DFT (r2SCAN) run on Pa3As4 (I-43d), (211) surface finished: γ_surf = 1.15 J m⁻²
r2SCAN+U run on Sr3Co2O6 (C2) finished: cell volume per atom = 13.4 Å3/atom
r2SCAN with HSE06 band edges run on BaSi7N10 (Pc), N vacancy defect, site 2a at 0.22 0.16 0.34 (remark: further charges may be stable) finished: transition level ε(0/−1) measured from the VBM = 3.84 eV, transition level ε(0/−1) measured down from the CBM = 1.43 eV, transition level ε(−1/−2) measured from the VBM = 4.85 eV, transition level ε(−1/−2) measured down from the CBM = 0.42 eV, transition level ε(−2/−3) measured from the VBM = 4.88 eV, transition level ε(−2/−3) measured down from the CBM = 0.39 eV
DFT (r2SCAN) run on monoclinic zirconium oxide, defect pair of a Hf-on-Zr substitution and a Ca-on-Zr substitution finished: metastable transition level ε(−1/−2) measured from the VBM = 0.21 eV
hybrid DFT (HSE06) run on chalcopyrite silver aluminum diselenide finished: calculated largest gap near EF = 2.326 eV, calculated HOMO-LUMO gap = 2.326 eV; vs measured: band gap 2.55 eV
DFT (r2SCAN) run on YCuW2O8 (P2/c) finished: wavenumber of the highest-lying longitudinal polar phonon = 889 cm-1
r2SCAN + SOC run on VMoCo6 (P-6m2) finished: V orbital moment for magnetization along the c axis = -0.014 Bohr magnetons, vanadium orbital moment m_orb for S ∥ a = -0.012 Bohr magnetons
DFT (r2SCAN) run on α-potassium hydrogen fluoride finished: NN H–F separation = 1.14 angstrom, NN K–F separation = 2.74 angstrom
DFT (r2SCAN) run on Hf2ZrIn (I4/mmm) finished: calculated bandgap = 0.00 eV
DFT (r2SCAN) run on Sc4Ru2PtSn (R-3m), 119Sn Mössbauer effect finished: tin isomer shift referenced to SnO2 or CaSnO3 = 1.75 mm/s, Sn quadrupole splitting = -0.02 mm/s, EFG Vzz (Sn) = 0.184 ×10²¹ V/m², asymmetry parameter of the electric field gradient at Sn = 0.00
DFT (r2SCAN) run on HoCuGe (P63mc) finished: Drude plasma frequency calculated with r2SCAN = 2.06 eV, Drude relaxation time at 300 K = 32.8 fs, temperature coefficient of resistivity (TCR) due to electron-phonon scattering at 300 K = 0.356 % per K, ratio of the resistivity along the least conductive direction to that along the most conductive = 3.27, ρel-ph (T = 300 K, lowest-resistivity direction) = 26.97 μΩ cm
r2SCAN+rVV10 run on C17H12O5 (P21) finished: ΔE_hull = 285 meV per atom, atomisation energy per atom = 5.30 eV/atom, mass density = 1.58 g cm⁻³
DFT (r2SCAN) run on Ti5Ir6Cu (Immm) finished: intraband plasma frequency = 3.96 eV, Fermi velocity vF (rms) = 4.00 ×10⁵ m/s, ρ0 × λ = 14.0 ×10⁻¹⁶ Ω m², smallest principal plasma frequency = 2.09 eV, largest principal plasma frequency = 6.17 eV, figure of merit ρλ along the optimal transport axis = 5.68 ×10⁻¹⁶ Ω m²
SG4 run on VCr4Mo2 (R-3m) finished: cell volume per atom = 12.7 Å3/atom
DFT (r2SCAN) run on La8Ir3Au3N (R-3m) finished: C_abs/V of a small sphere in water (400–700 nm) = 20 μm²/μm³, C_abs/V of a small sphere in water (700–1350 nm) = 7.7 μm²/μm³
DFT (r2SCAN) run on PdCu2Ga8 (C2/m) finished: intraband plasma frequency = 6.81 eV, Fermi velocity vF (rms) = 9.33 ×10⁵ m/s, ρ0 × λ = 10.4 ×10⁻¹⁶ Ω m², smallest principal plasma frequency = 5.93 eV, largest principal plasma frequency = 7.53 eV, figure of merit ρλ along the optimal transport axis = 8.70 ×10⁻¹⁶ Ω m²
PET-OMAD-S (machine-learned potential) run on Sn3SiGe4 (Cm) finished: cell volume per atom = 26.7 Å3/atom
DFT (r2SCAN) run on Ca7Rh20B14 (Fmmm) finished: Im ε_inter at ħω = 0.5 eV = 50, Im ε_inter at ħω = 0.75 eV = 28, Im ε_inter at ħω = 1 eV = 32, Im ε_inter at ħω = 1.25 eV = 25, Im ε_inter at ħω = 1.5 eV = 20, Im ε_inter at ħω = 2 eV = 17
DFT-PBEsol run on ScHfAg (Pnma), (001) surface, 18.1 Å film finished: density of states within about 0.2 eV of the Fermi energy = 1.505 states/eV per atom
DFT (r2SCAN) run on Er2Al (Pnma) finished: intraband plasma frequency = 2.61 eV, Fermi velocity vF (rms) = 3.10 ×10⁵ m/s, ρ0 × λ = 23.2 ×10⁻¹⁶ Ω m², smallest principal plasma frequency = 2.28 eV, largest principal plasma frequency = 2.85 eV, figure of merit ρλ along the optimal transport axis = 20.5 ×10⁻¹⁶ Ω m²
DFT (r2SCAN) run on SrMgPt2Ge2 (P-3m1) finished: ρλ product along the least favorable axis = 70.2 ×10⁻¹⁶ Ω m²
DFT (r2SCAN) run on Sr3Ag2O5 (I-4m2), temperature: 300 (remark: without scattering by electrons; metallic, and in good metals electrons carry most of the heat; the lattice part leaves out scattering by electrons, so may be too high) finished: largest eigenvalue of κ_lat (r2SCAN, phonon BTE, T = 300 K) = 4.09 W m-1 K-1, isotopically pure average lattice thermal conductivity at 300 K (r2SCAN, BTE) = 3.22 W m-1 K-1, κ_lat along the a axis at 300 K from the phonon Boltzmann equation in r2SCAN = 4.09 W m-1 K-1, phonon thermal conductivity along b at 300 K from r²SCAN Boltzmann transport calculations = 4.09 W m-1 K-1, lattice contribution to the c-axis thermal conductivity at 300 K from Boltzmann transport theory at the r2SCAN level = 1.47 W m-1 K-1
DFT (r2SCAN) run on Ca2Pd2Pt (Immm) finished: Fermi-level DOS projected onto Ca 3d orbitals (per eV per Ca atom) = 0.12, Fermi-level DOS projected onto Pd 4d orbitals (per eV per Pd atom) = 0.18, Fermi-level DOS projected onto Pt 5d orbitals (per eV per Pt atom) = 0.26
DFT (r2SCAN) run on MnFeGa2 (P4/mmm) finished: TDDFT absorption depth at 30.4 nm = 25.8 nm, TDDFT absorption depth at 58.4 nm = 15.5 nm, R(30.4 nm) from TDDFT = 0.31 %, R(58.4 nm) from TDDFT = 5.5 %
HSE06, on the structure from r2SCAN run on Mn3Si2Se6 (P-31c) finished: ε∞ (HSE06) = 7.06
hybrid DFT (HSE06) run on Ba2Pt, (11-20) film, about 9 Å thick, with Pd for the outermost Pt (remark: doubtful) finished: E_vac − EF = 2.29 eV
r2SCAN+rVV10 run on Bi2Te3 (P-3m1), at 300 K finished: third- to second-order force ratio F3/F2 in percent at classical thermal displacements = 21, four-phonon percentage of the total scattering rate of heat-carrying phonons = 10, coherence contribution to lattice thermal conductivity in percent = 4
DFT (r2SCAN) run on CoGa2(100) surface (I4/mmm), 7.9 Å film finished: mean nearest-neighbour (NN) spacing = 2.382 angstrom, slab thickness between the outermost nuclei = 6.638 angstrom, smallest interatomic separation = 2.296 angstrom
DFT (r2SCAN) run on BaMgAsF (P4/nmm) finished: ΔE_hull = 0.0 meV per atom, atomisation energy per atom = 4.20 eV/atom, mass density = 4.57 g cm⁻³
DFT (r2SCAN) run on Ru2Si3 (Pbcn) finished: average phonon frequency of the Ru atoms = 223 cm-1, average phonon frequency of the Si atoms = 316 cm-1
r2SCAN+rVV10 run on C16H15ClN4O2 (P-1) finished: hole effective mass along a direction 4° from [11−1] = 3.2 m₀, hole effective mass along a direction 25° from [1−11] = 40 m₀
r2SCAN+U shifted to the HSE06 gap run on CoF3 (P4/mbm) finished: direct optical absorption onset E_onset at 1 μm⁻¹ = 4.30 eV, calculated absorption onset energy minus bandgap = 0.12 eV, direct optical absorption onset E_onset at 10 μm⁻¹ = 4.87 eV, direct absorption coefficient at 589 nm = 0.00 per μm, photovoltaic efficiency limit of a 0.5 μm film from direct optical transitions = 0.0 %